When sodium mercury osmium oxide (NaHgOsO4) (Cmcm, #63) is calculated with r2SCAN+rVV10 shifted to the HSE06 gap, the refractive index n (λ → ∞) is 2.00, the ε_inf is 4.01, the refractive index n (λ = 589 nm) is 2.14, the long-wavelength Δn is 0.062, the birefringence (λ = 589 nm) is 0.116 and the lowest photon energy with direct absorption coefficient α_dir ≥ 1 μm⁻¹ is 2.07 eV.

When Cu2Zn3As4O16 (P1, #1) is calculated with r2SCAN shifted to the HSE06 gap, the refractive index n (λ → ∞) is 2.11, the ε_inf is 4.45, the refractive index n (λ = 589 nm) is 2.57, the long-wavelength Δn is 0.555, the birefringence (λ = 589 nm) is 1.264 and the lowest photon energy with direct absorption coefficient α_dir ≥ 1 μm⁻¹ is 2.13 eV.

When rubidium strontium calcium fluoride (Rb2SrCaF6) (P2_1/c, #14) is calculated with r2SCAN shifted to the HSE06 gap, the refractive index n (λ → ∞) is 1.43, the ε_inf is 2.04, the refractive index n (λ = 589 nm) is 1.44, the long-wavelength Δn is 0.001, the birefringence (λ = 589 nm) is 0.001 and the νd is 99.

When yttrium magnesium chromium sulfide (YMgCrS4) (Imma, #74) is calculated with r2SCAN shifted to the HSE06 gap, the refractive index n (λ → ∞) is 2.43, the ε_inf is 5.89, the refractive index n (λ = 589 nm) is 2.63, the long-wavelength Δn is 0.054, the birefringence (λ = 589 nm) is 0.087 and the lowest photon energy with direct absorption coefficient α_dir ≥ 1 μm⁻¹ is 2.61 eV.

When cobaltous sulfate (I-4, #82) is calculated with r2SCAN+U shifted to the HSE06 gap, the refractive index n (λ → ∞) is 1.56, the ε_inf is 2.42, the refractive index n (λ = 589 nm) is 1.57, the long-wavelength Δn is 0.007, the birefringence (λ = 589 nm) is 0.007 and the νd is 55.

We ran r2SCAN+rVV10 shifted to the HSE06 gap on YSbBr6 (C2, #5) and found that its refractive index n (λ → ∞) is 2.13, its ε_inf is 4.56, its refractive index n (λ = 589 nm) is 2.25, its long-wavelength Δn is 0.063, its birefringence (λ = 589 nm) is 0.079 and its νd is 12.

We ran r2SCAN shifted to the HSE06 gap on MnPF (P-1, #2) and found that its refractive index n (λ → ∞) is 3.09, its ε_inf is 9.54, its refractive index n (λ = 589 nm) is 3.19, its long-wavelength Δn is 1.439, its birefringence (λ = 589 nm) is 1.340 and its lowest photon energy with direct absorption coefficient α_dir ≥ 1 μm⁻¹ is 1.15 eV.

When strontium nitride fluoride (Fd-3m, #227) is calculated with r2SCAN shifted to the HSE06 gap, the refractive index n (λ → ∞) is 2.06, the ε_inf is 4.23, the refractive index n (λ = 589 nm) is 2.20, the lowest photon energy with direct absorption coefficient α_dir ≥ 1 μm⁻¹ is 2.55 eV, the computed excess of the optical onset over the energy gap is 0.09 eV and the lowest photon energy with direct absorption coefficient α_dir ≥ 10 μm⁻¹ is 3.13 eV.

We ran r2SCAN shifted to the HSE06 gap on Bi2SeO10Te2 (C2/c, #15) and found that its refractive index n (λ → ∞) is 2.05, its ε_inf is 4.20, its refractive index n (λ = 589 nm) is 2.10, its long-wavelength Δn is 0.110, its birefringence (λ = 589 nm) is 0.122 and its νd is 28.

We ran r2SCAN+rVV10 shifted to the HSE06 gap on cesium strontium magnesium chloride (Cs3SrMg2Cl9) (P-3m1, #164) and found that its refractive index n (λ → ∞) is 1.69, its ε_inf is 2.87, its refractive index n (λ = 589 nm) is 1.71, its long-wavelength Δn is 0.001, its birefringence (λ = 589 nm) is 0.001 and its νd is 49.

We ran r2SCAN+rVV10 shifted to the HSE06 gap on RbKWS4 (P21/m) and found that its refractive index n (λ → ∞) is 2.21, its ε_inf is 4.89, its refractive index n (λ = 589 nm) is 2.40, its long-wavelength Δn is 0.052, its birefringence (λ = 589 nm) is 0.089 and its νd is 7.0.

We ran r2SCAN+rVV10 shifted to the HSE06 gap on H3OCl (R3m, #160) and found that its refractive index n (λ → ∞) is 1.60, its ε_inf is 2.58, its refractive index n (λ = 589 nm) is 1.62, its long-wavelength Δn is 0.104, its birefringence (λ = 589 nm) is 0.107 and its νd is 58.

When roterbärite (PdCuBiSe3) is calculated with r2SCAN shifted to the HSE06 gap, the refractive index n (λ → ∞) is 4.26, the ε_inf is 18.2, the refractive index n (λ = 589 nm) is 4.39, the long-wavelength Δn is 0.455, the birefringence (λ = 589 nm) is 0.374 and the lowest photon energy with direct absorption coefficient α_dir ≥ 1 μm⁻¹ is 1.22 eV.

We ran r2SCAN shifted to the HSE06 gap+SOC on Ca2MgBi2 (Cmc21) and found that its refractive index n (λ → ∞) is 3.47, its ε_inf is 12.0, its refractive index n (λ = 589 nm) is 4.28, its long-wavelength Δn is 0.101, its birefringence (λ = 589 nm) is 0.018 and its lowest photon energy with direct absorption coefficient α_dir ≥ 1 μm⁻¹ is 0.86 eV.

We ran r2SCAN+rVV10 shifted to the HSE06 gap on rubidium strontium beryllium hydride (Rb2SrBe2H8) (R-3m, #166) and found that its refractive index n (λ → ∞) is 1.74, its ε_inf is 3.03, its refractive index n (λ = 589 nm) is 1.78, its long-wavelength Δn is 0.019, its birefringence (λ = 589 nm) is 0.024 and its νd is 29.

We ran r2SCAN shifted to the HSE06 gap on cesium strontium plutonium oxide (Cs2Sr2PuO6) (C2/m, #12) and found that its refractive index n (λ → ∞) is 1.83, its ε_inf is 3.35, its refractive index n (λ = 589 nm) is 1.88, its long-wavelength Δn is 0.069, its birefringence (λ = 589 nm) is 0.082 and its lowest photon energy with direct absorption coefficient α_dir ≥ 1 μm⁻¹ is 2.71 eV.

When rubidium sodium copper fluoride (Rb4NaCu3F12) (I4/mmm, #139) is calculated with r2SCAN shifted to the HSE06 gap, the refractive index n (λ → ∞) is 2.11, the ε_inf is 4.47, the long-wavelength Δn is 0.612, the birefringence (λ = 589 nm) is 0.982, the lowest photon energy with direct absorption coefficient α_dir ≥ 1 μm⁻¹ is 1.61 eV and the computed excess of the optical onset over the energy gap is 0.00 eV.

When KAgCl2 (P21/c) is calculated with r2SCAN+rVV10 shifted to the HSE06 gap, the refractive index n (λ → ∞) is 1.77, the ε_inf is 3.15, the refractive index n (λ = 589 nm) is 1.81, the long-wavelength Δn is 0.057, the birefringence (λ = 589 nm) is 0.063 and the νd is 30.

In experiments on Bi2Te3 (R-3m), the refractive index is 9.2 (single crystal, at 11000 nm, 118 K, infrared) and the electronic permittivity is 50 (along c). When dibismuth tritelluride (P-3m1, #164) is calculated with r2SCAN+rVV10 shifted to the HSE06 gap, the refractive index n (λ → ∞) is 4.64, the ε_inf is 21.5, the refractive index n (λ = 589 nm) is 7.23, the long-wavelength Δn is 0.203, the birefringence (λ = 589 nm) is 0.475 and the lowest photon energy with direct absorption coefficient α_dir ≥ 1 μm⁻¹ is 1.22 eV.

We ran r2SCAN+U shifted to the HSE06 gap on sodium cerium indium iodide (NaCeIn2I6) (R3, #146) and found that its refractive index n (λ → ∞) is 1.98, its ε_inf is 3.93, its refractive index n (λ = 589 nm) is 2.06, its long-wavelength Δn is 0.028, its birefringence (λ = 589 nm) is 0.035 and its νd is 19.

When SnZnGe2O6 (C2/c, #15) is calculated with r2SCAN shifted to the HSE06 gap, the refractive index n (λ → ∞) is 1.90, the ε_inf is 3.62, the refractive index n (λ = 589 nm) is 1.96, the long-wavelength Δn is 0.090, the birefringence (λ = 589 nm) is 0.097 and the νd is 18.

We ran r2SCAN shifted to the HSE06 gap on Li2BrCl (P-4m2) and found that its refractive index n (λ → ∞) is 1.62, its ε_inf is 2.64, its refractive index n (λ = 589 nm) is 1.64, its long-wavelength Δn is 0.003, its birefringence (λ = 589 nm) is 0.003 and its νd is 45.

We ran r2SCAN+rVV10 shifted to the HSE06 gap on ordered Cs1.5Na1.5Bi (P3m1, #156) and found that its refractive index n (λ → ∞) is 2.93, its ε_inf is 8.58, its refractive index n (λ = 589 nm) is 2.33, its long-wavelength Δn is 0.136, its birefringence (λ = 589 nm) is 0.274 and its lowest photon energy with direct absorption coefficient α_dir ≥ 1 μm⁻¹ is 0.70 eV.

When CsNH2 (P1, #1) is calculated with r2SCAN shifted to the HSE06 gap, the refractive index n (λ → ∞) is 1.64, the ε_inf is 2.68, the refractive index n (λ = 589 nm) is 1.67, the long-wavelength Δn is 0.059, the birefringence (λ = 589 nm) is 0.088 and the νd is 23.